DFT results

[BLYP] Mg6Si2NF in #225, +0.8% biaxial strain parallel to (111): energy difference ΔE with respect to the unstrained lattice = 0.771 meV per atom, half-trace of the in-plane stress tensor (compression negative) = 0.933 GPa
[r2SCAN] Sc2NiCuC in P4/mmm: cell volume per atom = 14.8 Å3/atom
[r2SCAN] TiAlSb in #139: plasma frequency = 3.79 eV, square root of the mean-square Fermi velocity = 5.64 ×10⁵ m/s, resistivity–mean free path product (ρλ) = 20.4 ×10⁻¹⁶ Ω m², minimum unscreened plasma frequency = 2.05 eV, ωp,max = 4.41 eV, resistivity–mean free path product along the best axis = 15.1 ×10⁻¹⁶ Ω m²
[r2SCAN with HSE06 band edges] fergusonite LaNbO4 in C2/c, Cr on Nb's site: 0–0 transition energy for electron capture starting from charge state +1 = 2.88 eV, structural relaxation energy after a defect of charge +1 captures an electron = 0.92 eV, mean phonon energy ħω for electron capture at q = +1 = 86 meV, luminescence peak if a centre of charge +1 captures an electron radiatively = 1.96 eV
[r2SCAN+rVV10] beta-GaS in #194, non-spin-polarized: calculated smallest direct band-gap energy Eg,dir = 2.24 eV [measured: GaS (P63/mmc): smallest direct gap 2.92 eV (modulated reflectance at room temperature)]
[at 0 K, r2SCAN] LiSiAsTe in Pca21: largest component of the clamped Pockels tensor = 3.08 pm/V, constant-strain EO figure of merit n³r in the most favorable direction = 65.7 pm/V, largest clamped electro-optic figure of merit n³r/ε with ε along the field = 5.89 pm/V
[PBEsol] Ga2Al3PN4 in R3m: cell volume per atom = 12.4 Å3/atom
[r2SCAN] amorphous Ta36Ge28Zr22Hf14 oxide (remark: a learned potential made the glass): εs = 14.455
[PBEsol+DMFT] CoSe in R-3m, sheet, 1 layer: largest long-lived d-shell local moment in the paramagnetic state = 0.323 μ_B, instantaneous d-shell moment (maximum over sites) = 1.525 μ_B, ratio of the quasiparticle effective mass to the band mass = 1.601
[r2SCAN] Sc4Ir2Cu in R-3m, (0001) surface, ending in Sc over Ir: vacuum work function = 2.82 eV
[r2SCAN] SrCu2Sb2 in #129: Sr phonon band center = 99 cm^-1, Cu phonon band center = 114 cm^-1, Sb phonon band center = 114 cm^-1
[r2SCAN] ZrMoSi in #62, +1.5% biaxial strain parallel to (001): longest Zr–X distance (X = first-shell neighbor) = 3.099 Å, relative change in the (001) interplanar spacing = -0.899 %
[r2SCAN] Ti4WIr3 in I4/mmm: reflectivity for light of wavelength 450 nm = 60 %, reflectivity for light of wavelength 550 nm = 64 %, reflectivity for light of wavelength 633 nm = 62 %, reflectivity for light of wavelength 650 nm = 61 %
[r2SCAN] Ca8Ag2Bi in #12: plasma frequency = 2.45 eV, square root of the mean-square Fermi velocity = 3.60 ×10⁵ m/s, resistivity–mean free path product (ρλ) = 31.4 ×10⁻¹⁶ Ω m², minimum unscreened plasma frequency = 2.14 eV, ωp,max = 2.66 eV, resistivity–mean free path product along the best axis = 28.3 ×10⁻¹⁶ Ω m²
[r2SCAN] MnRu4Al3 in #47: electric field gradient (EFG) Vzz at manganese nuclei = 0.43 ×10²¹ V/m², manganese electric field gradient (EFG) asymmetry parameter = 0.94, unsigned quadrupole coupling constant (QCC) of Mn = 3.43 MHz, highest NQR transition frequency for Mn = 0.915 MHz
[r2SCAN] TaRhCu in Imm2: plasma frequency = 4.85 eV, square root of the mean-square Fermi velocity = 4.73 ×10⁵ m/s, resistivity–mean free path product (ρλ) = 10.6 ×10⁻¹⁶ Ω m², minimum unscreened plasma frequency = 3.36 eV, ωp,max = 5.56 eV, resistivity–mean free path product along the best axis = 8.25 ×10⁻¹⁶ Ω m²